[SevenNet-0 (machine-learned potential)] CrB-type NbB (space group No. 63), uniaxial [010] strain of -1%: lowest zone-center optical phonon frequency (negative if imaginary) = 131.8 cm-1
[r2SCAN] AlB2-type NbB2, uniaxial [0001] strain of +1%: lowest zone-center optical phonon frequency (negative if imaginary) = 418.5 cm-1, basal-plane ρ_e-ph at 300 K = 10.15 μΩ-cm, ρ_ph(300 K) along c = 10.44 μΩ-cm, e-ph coupling constant = 0.826, average distance an electron travels between collisions at 300 K = 6.303 nm; vs observed: unstrained NbB2 (C32, hexagonal, P6/mmm): resistivity = 12 μΩ cm; unstrained NbB2 (P6/mmm): electron–phonon coupling constant = 0.36 (polycrystal, by McMillan's formula, McMillan formula from calorimetric Tc and Debye temperature); unstrained NbB2 (hexagonal, P6/mmm): resistivity = 32 μΩ cm
[PBEsol] In2AlAs2Sb (space group No. 119): lowest zone-center optical phonon frequency (negative if imaginary) = 38.70 cm-1
[PBEsol] ScAl2GaN4 (space group No. 166): lowest zone-center optical phonon frequency (negative if imaginary) = 126.8 cm-1, mean electronic dielectric constant ε_∞ = 7.400, zero-frequency electronic refractive index (directional average) = 2.720, refractive index difference n_e − n_o = -0.050
[PBEsol] VTaC2 (space group P-6m2): lowest zone-center optical phonon frequency (negative if imaginary) = 253.7 cm-1
[PET-OMAD-S (machine-learned potential)] Al3AsSb2 (space group No. 156): lowest zone-center optical phonon frequency (negative if imaginary) = 44.66 cm-1, average κ_L at 300 K = 27.03 W/mK, basal-plane (⊥ c) lattice thermal conductivity at T = 300 K = 28.52 W/mK, c-axis lattice thermal conductivity at 300 K = 24.06 W/mK, directionally averaged lattice thermal conductivity at 300 K without isotope scattering = 27.42 W/mK
[PET-MAD-S 1.6 (machine-learned potential)] Ta3VC2 (space group No. 156): lowest zone-center optical phonon frequency (negative if imaginary) = 54.14 cm-1
[PBEsol] AlBNP (space group No. 156), uniaxial [1-100] strain of -1.5%: lowest zone-center optical phonon frequency (negative if imaginary) = 177.4 cm-1